amorphous ZrO2, Ti on Zr's site, mean over sites, Fermi level at the valence band's top, against ω-Ti and ω-Zr by r²SCAN (remark: the same calculation in HSE06 failed its lab check; a learned potential made the glass) → ΔHf of the defect, charge state +1 1.37 eV, ΔHf of the defect, charge state 0 1.54 eV, ΔHf of the defect, charge state -1 4.66 eV, ΔHf of the defect, charge state -2 8.56 eV
Ge2SnSe2Te2 (No. 12) by vdW-DF-cx → density of states within about 0.2 eV of the Fermi energy 0.400 states/eV per atom
PdAuZnGa intermetallic (No. 216) by r²SCAN → average volume per atom 15.1 Å^3/atom
orthorhombic YF3(010) deposited on tetragonal InGaSb2(100) [zincblende (110)] by r²SCAN+rVV10 → W_sep 0.35 J/m², shortest nearest-neighbor distance across the interface 2.53 Å, interface dipole potential -0.12 eV
ZnO(000-1) with a FeSn overlayer by r²SCAN with HSE06 band edges (remark: this method failed its lab check) → φBn 0.12 eV, φBp 2.38 eV
BiAl(BO3)2 (No. 5) by r²SCAN → mass density 4.35 g cm⁻³, energy relative to the most stable decomposition products 26 meV per atom, cohesive energy (E_coh) 5.99 eV atom⁻¹
rubidium indium hydride Rb3InH6 (No. 36) by r²SCAN shifted to the HSE06 gap → long-wavelength index of refraction 1.62, electronic dielectric constant 2.64, refractive index at 589 nm 1.67, birefringence Δn at long wavelengths 0.009, refractive-index anisotropy at 589 nm 0.011, V-number 19
luzonite-type Ga0.75Al0.25As, Si at the Ga position (Si_Ga), under the most favorable growth conditions for the defect by r²SCAN with HSE06 band edges → defect formation energy at the valence band maximum (q = +1) -0.43 eV, defect formation energy at the valence band maximum (q = 0) 1.23 eV, defect formation energy at the valence band maximum (q = -1) 3.35 eV
tantalum oxide Ta2O5 (No. 12), -2.25% biaxial strain in (010), no Poisson relaxation by HSE06 → calculated band gap Eg 4.78 eV; vs experiment: unstrained Ta2O5 (phase not stated): band gap = 4.0 eV (approximate)
Ba2Y(CO3)2F3 (No. 60) by r²SCAN → average volume per atom 13.9 Å^3/atom; vs experiment: volume = 13.87 Å³/atom (diffraction)
tsumoite (BiTe), (0001) face by r²SCAN+D4 → γ_surf 0.13 J/m²
C4H12CuN2O4 (No. 14), 1 GPa by mTASK (remark: doubtful: the run may have ended in a false, metastable or unconverged electronic or spin state) → directionally averaged hole effective mass (harmonic mean) 5.557 m_e, max. atomic spin moment ms 0.636 μ_B
HfSnS2Te2 (P3m1), +3% uniaxial strain along [11-20] by rVV10 → wavenumber of the lowest-lying optical phonon at the Brillouin zone centre (negative if imaginary) 12.72 cm^-1
BeCd3S2Se2 (No. 160) by r²SCAN → wavenumber of the lowest-lying optical phonon at the Brillouin zone centre (negative if imaginary) 28.49 cm^-1, average high-frequency dielectric constant 5.819, directionally averaged long-wavelength refractive index 2.412
C2H8N10O4 (No. 14) by HSE06 → calculated minimum direct band gap 4.85 eV, calculated band gap with SOC 4.77 eV
Pd4GaBi intermetallic (No. 53) by r²SCAN → principal EFG component Vzz at the Ga site -9.22 ×10²¹ V/m², EFG asymmetry parameter η at the Ga site 0.55, absolute value of the nuclear quadrupole coupling constant of gallium 38.1 MHz, highest-frequency Ga NQR line 20.0 MHz, principal EFG component Vzz at the Bi site 35.2 ×10²¹ V/m², EFG asymmetry parameter η at the Bi site 0.65
KNaGeO3 (No. 33) by r²SCAN → average volume per atom 14.6 Å^3/atom
potassium copper thorium sulfide KCuThS3 (No. 63) by r²SCAN → energy above the convex hull 0.0 meV per atom, cohesive energy (E_coh) 4.95 eV atom⁻¹, mass density 4.75 g cm⁻³, ΔHf (incl. SOC) -1.691 eV atom⁻¹
VCl3·6H2O (No. 14) by r²SCAN+U+rVV10 → average spin moment per V atom including induced moments 2 μ_B
PdPS4 (P-1) by r²SCAN+rVV10 → distance between the nearest phosphorus and sulfur atoms 2.02 Å, distance between the nearest palladium and sulfur atoms 2.30 Å
Pd2Pt4Au intermetallic (No. 12) by r²SCAN → Pd 4d PDOS per atom integrated over occupied states 9.3, normalized first moment of the occupied Pd 4d projected density of states about EF -2.56 eV, Pt 5d PDOS per atom integrated over occupied states 8.9, normalized first moment of the occupied Pt 5d projected density of states about EF -3.12 eV, Au 5d PDOS per atom integrated over occupied states 9.7, normalized first moment of the occupied Au 5d projected density of states about EF -4.26 eV
vanadium manganese silicide V2MnSi6 (No. 21), j: 0.95, double counting: fixed, kelvin: 600 by r²SCAN+DMFT at 600 K with J = 0.95 eV and a fixed double counting → DMFT magnetic-ion character of the band-edge states (lesser of the two edge values, 0 if there is no gap or a broad band defines it) 0.00 %
francium zinc fluoride Fr2ZnF6 (No. 225) by r²SCAN → energy above the convex hull 0.0 meV per atom, mass density 5.39 g cm⁻³, ΔHf (incl. SOC) -2.230 eV atom⁻¹
manganese palladium platinum oxide MnPdPtO6 (No. 163) by r²SCAN shifted to the HSE06 gap → long-wavelength index of refraction 3.56, electronic dielectric constant 12.7, refractive index at 589 nm 3.62, birefringence Δn at long wavelengths 0.101, refractive-index anisotropy at 589 nm 0.465, absorption threshold for vertical transitions at α = 1 μm⁻¹ 1.38 eV